DFT results

Crystal, Symmetry, Method, Result, expt.
Pb2MgIrO6, #14, HSE06, "computed smallest direct band-gap energy Eg,dir 1.17 eV", -
Na2UO4, Cmmm, HSE06, "computed smallest direct band-gap energy Eg,dir 4.02 eV; computed band gap in the presence of spin-orbit coupling 3.65 eV; computed SOC-corrected minimum direct gap 3.65 eV", -
Ba3P3O10Cl, #29, r²SCAN0, "computed smallest direct band-gap energy Eg,dir 8.18 eV", -
half-Heusler hafnium nickel tin, #216, r²SCAN0, "computed smallest direct band-gap energy Eg,dir 2.35 eV", -
CaRhAsO6, #163, HSE06, "computed smallest direct band-gap energy Eg,dir 1.14 eV", -
ordered LiTa0.5Nb0.5IrAl, #115, r2SCAN, "computed smallest direct band-gap energy Eg,dir 1.17 eV; computed band gap in the presence of spin-orbit coupling 0.35 eV", -
Ba3SrCa2S6, #12, HSE06, "computed smallest direct band-gap energy Eg,dir 3.49 eV; computed band gap in the presence of spin-orbit coupling 3.06 eV", -
Fr2LiAs, #63, HSE06, "computed smallest direct band-gap energy Eg,dir 0.93 eV; computed band gap in the presence of spin-orbit coupling 0.94 eV; computed SOC-corrected minimum direct gap 0.94 eV", -
Tl3CoCl5, #140, HSE06, "computed smallest direct band-gap energy Eg,dir 3.60 eV; computed band gap in the presence of spin-orbit coupling 3.50 eV", -
Hg4GeS6, Cc, HSE06, "computed smallest direct band-gap energy Eg,dir 1.13 eV; computed band gap in the presence of spin-orbit coupling 1.12 eV; computed SOC-corrected minimum direct gap 1.12 eV", -
RbPbNbO4, P21/m, HSE06, "computed smallest direct band-gap energy Eg,dir 4.68 eV; computed band gap in the presence of spin-orbit coupling 4.49 eV; computed SOC-corrected minimum direct gap 4.55 eV", -
AcTiTaO6, #5, HSE06, "computed smallest direct band-gap energy Eg,dir 5.24 eV; computed band gap in the presence of spin-orbit coupling 5.11 eV; computed SOC-corrected minimum direct gap 5.20 eV", -
RbCuZrSe3, #63, HSE06+D3, "computed smallest direct band-gap energy Eg,dir 0.94 eV", band gap 0.95 eV (diffuse reflectance)
Mg3HgCl8, R-3m, HSE06, "computed smallest direct band-gap energy Eg,dir 3.80 eV; computed band gap in the presence of spin-orbit coupling 3.75 eV; computed SOC-corrected minimum direct gap 3.75 eV", -
AuCrS4, #10, HSE06, "computed smallest direct band-gap energy Eg,dir 1.56 eV; computed band gap in the presence of spin-orbit coupling 0.84 eV", -
Sr7Mn4O15, #14, HSE06, "computed smallest direct band-gap energy Eg,dir 3.86 eV", -